First-principles data

Formula & Symmetry & Case & Method & Remark & Calculated band gap [eV] & lab value \\
\hline
Cs$_2$RuO$_4$ & Pnma & - & HSE06 & - & 2.70 & - \\
NiSi & Pmmn & +1.8% shear strain between [010] and [100] & HSE06 & - & 0.00 & unstrained NiSi (Pnma): band gap 0 eV (a metal, no gap) \\
MgV$_4$O$_{10}$ & P$\bar{1}$ & - & HSE06 & - & 3.23 & - \\
Sr$_{1.9}$Ba$_{1.1}$V$_2$O$_8$ & R$\bar{3}$m & randomly substituted solid solution & HSE06 & The cell didn't keep the structure that is given, since the atoms of one kind of site moved 0.17 Å together, so its values are those of a distorted form & 5.33 & - \\
B4As3P & Cm & - & r²SCAN & - & 1.24 & - \\
NiCu6 & R-3 & - & HISS & - & 0.00 & - \\
CsPaTe$_3$ & P6$_3$/mmc & nonmagnetic calculation & HSEsol & - & 0.22 & - \\
Ca$_3$Se$_2$Te & P$\bar{3}$m1 & - & HSE06 & - & 2.37 & - \\
HgF & I4/mmm & at a pressure of 1 GPa & HSE06+D3 & doubtful: two programs disagree under rev-vdW-DF2 & 2.27 & - \\
Ba$_3$Cu$_4$Sb$_4$ & C2/m & - & r2SCAN+rVV10 & - & 0.00 & - \\
AgSnGeO$_5$ & C2/c & - & HSE06 & - & 2.18 & - \\
C28H24CoN18 & P-1 & - & HSE06 & - & 4.32 & - \\
ThFe$_2$Co$_3$ & Cmmm & - & r²SCAN & - & 0.00 & - \\
RbGeVSe$_3$ & P2$_1$/m & - & HSE06 & - & 0.11 & - \\
Sr$_2$AlUO$_6$ & Fm$\bar{3}$m & - & HSE06 & - & 4.23 & - \\
CuRhS$_2$ & R$\bar{3}$m & - & HSE06 & - & 1.73 & - \\
YMn2Ga2 & I4/mmm, tetragonal & - & HSE06 & not the ground state & 0.00 & - \\
Ni$_6$SnAs & P4/mmm & - & HSE12s & - & 0.00 & - \\
monoclinic Na$_2$Co$_2$TeO$_6$ & - & - & HSE06 & - & 3.00 & - \\
Sb$_2$AsS$_2$ & C2/m & ultrathin sheet, number of layers: 3 & HISS+SOC & - & 1.23 & - \\
In$_7$N$_3$As$_3$Sb & Imm2 & -2.4% axial strain along [001] at fixed cross-section & WC & - & 0.00 & - \\
Ir$_4$CuPd$_3$ & Fmm2 & - & BEEF-vdW & - & 0.00 & - \\
Na2VO3 & Pnma & - & HSE06 & - & 3.62 & - \\
Na$_6$AgF$_{12}$ & R$\bar{3}$ & - & HSE06 & - & 1.90 & - \\
Bi2ZnO4 & C2/m & - & HSE06 & - & 3.00 & - \\
ordered AuGaS$_{1.5}$Te$_{0.5}$ & C2 & - & DD-RSH-CAM & - & 1.76 & - \\
Ta$_2$MoPd$_9$ & P4/mmm & (001)-plane biaxial strain: +3.6% & r²SCAN & - & 0.00 & - \\
BaCdBiH & P4/nmm & - & mTASK & - & 0.53 & - \\
C$_3$H$_5$NS$_2$ & P$\bar{1}$ & at a pressure of 3 GPa & HSE06+D3 & - & 3.61 & - \\
SrB$_4$O$_7$ & Pmn2$_1$ & - & GW (G₀W₀@r2SCAN) & - & 10.84 & optical gap 10.33 eV (orthorhombic Pmn21, optical absorption edge) \\
ScAlSn & I4/mmm & - & r2SCAN+rVV10 & - & 0.00 & - \\
Tl$_4$Sm$_3$DyS$_8$ & R$\bar{3}$m & - & HSE06 & 4f levels left out & 2.14 & - \\